When tetragonal ZrCr<sub>2</sub> in I4<sub>1</sub>/amd, #141 is calculated with DFT (r2SCAN), the unscreened free-carrier plasma energy ħω_p is 2.74 eV, the lowest bare plasma energy over all polarisations is 2.66 eV, the lowest plasmon energy is 9.08 eV, the solar absorptance at zero transmittance is 42 %, the visible transmittance T<sub>vis</sub> at a film thickness of 10 nm is 18 % and the width of the hyperbolic region is 0.00 eV.
When Sr(OH)Br in C2/m is calculated with DFT (r2SCAN) (remark: without LO-TO splitting), the highest Γ-point phonon frequency is 3791 1/cm.
We ran DFT (r2SCAN) on face-centered cubic Ni and found that its unscreened free-carrier plasma energy ħω_p is 7.80 eV, its lowest plasmon energy is 5.11 eV, its negative of the ratio of the real to the imaginary part of the permittivity at 633 nm is 0.58, its solar absorptance at zero transmittance is 26 %, its visible transmittance T<sub>vis</sub> at a film thickness of 10 nm is 17 % and its average interband contribution to Im(ε) in the 800–2500 nm range is 29. When it is measured, the plasma energy is 4.9 eV.
We ran DFT (PBEsol) on orthorhombic Y<sub>2</sub>Pt<sub>2</sub>Sn in Immm, #71 and found that its calculated E<sub>g</sub> is 0.00 eV.
We ran hybrid DFT (HSE06) on sodium diffusing interstitially in β-Si<sub>3</sub>N<sub>4</sub> (singly positive) (remark: this method missed its lab check) and found that its activation energy for migration along [0 0 1] is 0.01 eV.
When a (201) slab of orthorhombic NbRuB in Pmma, #51 is calculated with DFT (r2SCAN), the surface energy σ is 2.99 J/m^2.
We ran r2SCAN+U on orthorhombic U<sub>2</sub>O(PO<sub>4</sub>)<sub>2</sub> in Cmce, #64 and found that its net spin moment is 0.00 μB per atom.
When SrHCl(001) (P4/nmm) deposited on Na<sub>3</sub>P(0001) (P6<sub>3</sub>/mmc) is calculated with r2SCAN+rVV10, the ideal work of separation (W<sub>sep</sub>) is 0.285 J/m^2, the shortest interatomic distance across the interface is 2.67 angstrom and the interface dipole is 0.471 eV.
We ran r2SCAN+rVV10 on Tl3NpSe3 in P21/m and found that its net spin moment is 0.57 μB per atom.
When rhombohedral CaBi<sub>2</sub>TiO<sub>6</sub> in R3, #146 is calculated with DFT (r2SCAN), the Fröhlich polaron coupling constant for holes is 5.45, the h⁺ polaron binding energy is 352 meV and the mean longitudinal optical phonon energy is 59 meV.
We ran DFT (PBEsol) on tetragonal MgV<sub>2</sub>O<sub>4</sub> in I4<sub>1</sub>/amd, #141 (pressure: 5 GPa) and found that its largest single-site spin moment (m<sub>max</sub>) is 1.516 μ_B. When MgV2O4 (I41/amd) at ambient pressure is measured, the ordered moment is 0.7 μB (for V, neutron diffraction).
When orthorhombic Bi<sub>2</sub>MoO<sub>6</sub> is calculated with DFT (r2SCAN), the calculated energy gap of the non-polar reference is 0.50 eV.
When zinc-blende ZnSe in F-43m, #216 ([110] axis strained uniaxially by -0.5%) is calculated with DFT (PBEsol), the lowest q = 0 optical phonon frequency ν<sub>opt</sub> (minus sign if imaginary) is 209.8 1/cm, the lattice thermal conductivity (κ<sub>xx</sub> + κ<sub>yy</sub> + κ<sub>zz</sub>)/3 at 300 K is 19.55 W/m-K and the mean phonon thermal conductivity κ<sub>ph</sub> at 300 K, excluding phonon-isotope scattering is 20.59 W/m-K. Experimentally, unstrained ZnSe (F-43m) has a thermal conductivity of 18 W/(m K) (300 K, CVD material).
When Cr<sub>Ga</sub> in tetragonal Ag<sub>2</sub>GaAlS<sub>4</sub> in I-4, #82 is calculated with hybrid DFT (HSE06), the (+/0) thermodynamic transition level above the valence band edge is 0.44 eV, the donor ionization energy (+/0) is 2.27 eV, the acceptor ionization energy (0/−) is 1.55 eV and the (0/−) thermodynamic transition level below the conduction band edge is 1.15 eV.
We ran r2SCAN with spin–orbit coupling on monoclinic Co<sub>4</sub>Ni<sub>2</sub>Rh<sub>3</sub> in C2/m, #12 and found that its spin part of the magnetisation is 1.29 T.
When orthorhombic Ca<sub>5</sub>Ga<sub>2</sub>As<sub>6</sub> in Pbam, #55 is calculated with DFT (r2SCAN), the low-frequency dielectric constant is 17.9.